Calculated properties

## CaLaPd2As2 (P-3m1), +3.6% uniaxial strain along [11-20]
DFT (r2SCAN) results
lowest optical phonon frequency at Γ (imaginary shown as negative): 64.59 cm^-1

## MgRh14Ir (P4/mmm)
DFT (r2SCAN) results
R at λ = 450 nm: 75 %
R at λ = 550 nm: 81 %
R at λ = 633 nm: 84 %
R at λ = 650 nm: 83 %

## NaLi2RuH5 (No. 71)
hybrid DFT (HSE06) results
calculated E_g (direct): 2.92 eV
bandgap calculated with spin–orbit coupling (SOC): 2.30 eV

## Zn0.875Mg0.125Se0.125Te0.875–Cd0.8125Mg0.1875S0.1875Se0.8125 heterointerface on InP(001)
HSE06+SOC results
conduction band offset E_c(Cd0.8125Mg0.1875S0.1875Se0.8125) − E_c(Zn0.875Mg0.125Se0.125Te0.875): -1.19 eV
valence band offset E_v(Zn0.875Mg0.125Se0.125Te0.875) − E_v(Cd0.8125Mg0.1875S0.1875Se0.8125): 1.01 eV
calculated band gap E_g of Zn0.875Mg0.125Se0.125Te0.875: 1.99 eV
calculated band gap E_g of Cd0.8125Mg0.1875S0.1875Se0.8125: 1.81 eV

## arsenic nitride (No. 12)
r2SCAN+rVV10 results
single-crystal elastic constant C46: 1.8 GPa

## BaReF8 (No. 129)
DFT (r2SCAN) results
V/N: 12.9 Å³/atom

## tetragonal AlGaAs2 (100) [zincblende (110)]/rock-salt HoN (100) interface
r2SCAN+rVV10 with HSE06 band edges results
remark: 4f levels left out
valence band offset E_v(AlGaAs2) − E_v(HoN): 0.51 eV
conduction band offset E_c(AlGaAs2) − E_c(HoN): 1.43 eV

## Ca3N2 (C2/m), holes
HSE06+SOC results
Seebeck coefficient S at T = 300 K and doping concentration 1e+18 cm⁻³: 595 uV/K
Seebeck coefficient S at T = 300 K and doping concentration 1e+19 cm⁻³: 398 uV/K
Seebeck coefficient S at T = 300 K and doping concentration 1e+20 cm⁻³: 208 uV/K
Seebeck coefficient S at T = 300 K and doping concentration 1e+21 cm⁻³: 49 uV/K

## Ni3Si2 (No. 62)
DFT (r2SCAN) results
interband part of Im ε(ω) at a photon energy of 3 eV: 9.1
interband part of Im ε(ω) at a photon energy of 5 eV: 11

## tin dioxide (No. 72)
vdW-DF3-opt2 results
V/N: 17.4 Å³/atom
observed: SnO2 (P42/mnm): volume 11.91 Å³/atom (diffraction)

## CsMg4SbAs2 (No. 123)
r2SCAN+rVV10 results
electron effective mass in the ab plane: 0.29 m_e
m_e*[001]: 0.41 m_e

## C2H7N3S (No. 14)
r2SCAN+rVV10 results
Bader volume averaged over C sites: 8.0 Å3
Bader volume averaged over H sites: 4.5 Å3
Bader volume averaged over N sites: 13.1 Å3
Bader volume averaged over S sites: 29.3 Å3

## Sc5BS4 (I4/m)
DFT (r2SCAN) results
Sc 3d PDOS per atom integrated over occupied states: 1.9
Sc 3d-band center vs. E_F (occupied states): -3.40 eV
B 2p PDOS per atom integrated over occupied states: 2.8
B 2p-band center vs. E_F (occupied states): -1.64 eV
S 3p PDOS per atom integrated over occupied states: 4.8
S 3p-band center vs. E_F (occupied states): -5.26 eV

## Cu3POSe3 (No. 8)
HSE06+SOC results
electrical conductivity per relaxation time σ/τ of the undoped material at 600 K: 1.3e-05 ×10¹⁸ per Ω m s
electrical conductivity per relaxation time σ/τ of the undoped material at 900 K: 0.0016 ×10¹⁸ per Ω m s

## RaPbSe2 (No. 166)
hybrid DFT (HSE06) results
lowest optical phonon frequency at Γ (imaginary shown as negative): 31.39 cm^-1

## ordered WRuGe0.5Si3.5 (No. 99)
MACE-MPA-0 (machine-learned potential) results
lowest optical phonon frequency at Γ (imaginary shown as negative): 58.56 cm^-1

## La2Ge2Se (No. 166), under an applied pressure of 8 GPa
DFT (LDA) results
lowest optical phonon frequency at Γ (imaginary shown as negative): 116.0 cm^-1

## FeCoPt4Ni2 (I4/mmm), (100) surface, 3.8 Å film
hybrid DFT (HSE06) results
N(E) within ~0.2 eV of E_F: 0.344 states/eV per atom
electron spin polarization in an energy window around E_F: -32.36 %
largest single-site spin moment (m_max): 3.658 μB

## LaCr4Se8 (R-3m)
DFT (r2SCAN) results
√⟨u_c²⟩ of La at 298 K: 0.095 Å
rms vibrational amplitude of lanthanum in a direction perpendicular to c at 298 K: 0.119 Å
√⟨u_c²⟩ of Cr at 298 K: 0.109 Å
rms vibrational amplitude of chromium in a direction perpendicular to c at 298 K: 0.097 Å
√⟨u_c²⟩ of Se at 298 K: 0.108 Å
rms vibrational amplitude of selenium in a direction perpendicular to c at 298 K: 0.100 Å

## TiSiC2 (P3m1), Al substituting for Si, 1 in 9
AM05 results
remark: doubtful: it includes the strain energy of another functional's geometry
substitutional energy: 1.27 eV

## Co4Ag3 (No. 166), -0.75% [11-20] uniaxial strain
DFT (PBEsol) results
N(E) within ~0.2 eV of E_F: 0.627 states/eV per atom
electron spin polarization in an energy window around E_F: -52.61 %
largest single-site spin moment (m_max): 1.743 μB
strain energy E_s: 0.493 meV per atom
tension-positive uniaxial stress: -1.578 GPa

## TlVO(SO4)2 (P212121), O vacancy, site 4a at 0.05 0.59 0.36, in the growth that favours it most
r2SCAN with HSE06 band edges results
remark: further charges may be stable
formation energy (charge +2, Fermi level at VBM): -2.20 eV
formation energy (charge +1, Fermi level at VBM): -0.56 eV
formation energy (charge 0, Fermi level at VBM): 1.81 eV

## Hf3Si2 (No. 127), (110) surface plane, terminated by a half-occupied layer of Si over Hf2Si2
DFT (r2SCAN) results
vacuum work function: 4.61 eV

## cubic BAs (F-43m), Be on B's site next to a vacancy of B
DFT (r2SCAN) results
remark: at or just beyond a band edge in HSE06
ε(+/0) − E_v: -0.13 eV